B20 CoSi (P213): theory against experiment

C44. Calculations give 134 GPa with revTPSS, 130.8 GPa with PBEsol, 121.9 GPa with PET-MAD-S 1.6 (machine-learned potential), 136 GPa with LDA, 135.1 GPa with r2SCAN, 121 GPa with B3LYP, 124 GPa with PBE0, 134 GPa with AM05, 137.2 GPa with MACE-MPA-0 (machine-learned potential), 120.6 GPa with PBE, 122 GPa with HSE06, 122 GPa with PET-OMat-S (machine-learned potential), 143 GPa with r²SCANh and 132 GPa with PBE+D3. Measurements give 115.9 GPa (single crystal, 300 K) and 118.5 GPa (single crystal, 6.5 K, sound velocities).

Formation energy. Calculations give -0.83 eV/atom with revPBE+D3, -0.77 eV/atom with LDA, -0.382 eV/atom with MS2, -0.729 eV/atom with PBEsol, -0.37 eV/atom with r²SCANh, -0.479 eV/atom with r2SCAN, -0.605 eV/atom with PBE, -0.613 eV/atom with MACE-MPA-0 (a learned potential that was trained on PBE), at its own relaxed structure and not DFT's, -0.367 eV/atom with PBE0, -0.377 eV/atom with HSE06, -0.549 eV/atom with revPBE, -0.678 eV/atom with vdW-DF-cx, -0.207 eV/atom with vdW-DF2 and -0.109 eV/atom with B3LYP. In the lab it is -100.4 kJ/mol, or -0.5203 eV/atom (formation enthalpy, 298 K), -24 kcal/mol, or -0.52 eV/atom (formation enthalpy, FeSi type), -100.5 kJ/mol, or -0.5208 eV/atom (formation enthalpy, cubic) and -94.59 kJ/mol, or -0.4902 eV/atom (formation enthalpy, 298 K, Knudsen effusion mass spectrometry).

Melting point. Calculations give 1900 K with r2SCAN. Experiment gives 1460 °C, or 1733 K (B20), 1700 K and 1415 °C, or 1688 K.

Lattice thermal conductivity at 300 K. Calculations give 16 W/(m K) with r2SCAN. Measurements give 19 W/(m K) (thermal conductivity), 20.6 W/(m K) (thermal conductivity, 293 K), 13 W/(m K) (thermal conductivity, 298 K) and 14.32 W/(m K) (thermal conductivity, 293 K).

Heat capacity at 300 K. Calculations give 43.4 J/(K mol CoSi) with PBEsol, quasi-harmonic to first order, at constant pressure, with the electrons' part, if any, 42.8 J/(K mol CoSi) with first-order quasi-harmonic phonons in HSE06 (with r²SCAN's k-mesh correction), 42.5 J/(K mol CoSi) with r2SCAN, 43 J/(K mol CoSi) with PET-OMAD-S (machine-learned potential), 43.2 J/(K mol CoSi) with r²SCAN, quasi-harmonic to first order, at constant pressure, with the electrons' part, if any and 42.68 J/(K mol CoSi) with PBEsol. Measurements give 43.6 J/(mol K) (heat capacity, 298 K), 10.6 cal/(mol K) (heat capacity, 293 K) and 44.335 J/(mol K) (heat capacity, 298.15 K).

Density. Calculations give 6.648 g/cm³ with PBE, 6.75 g/cm³ with r²SCAN-L, 7.02 g/cm³ with LDA, 6.9 g/cm³ with r²SCAN+rVV10, 6.863 g/cm³ with r2SCAN, 6.58 g/cm³ with derived from the RPA on the volume (on r²SCAN's orbitals), 6.97 g/cm³ with r²SCANh, 6.89 g/cm³ with revTPSS and 6.849 g/cm³ with PBEsol. Experiment gives 6.506 g/cm³ (FeSi type), 6.6 g/cm³ (cubic) and 6.57 g/cm³.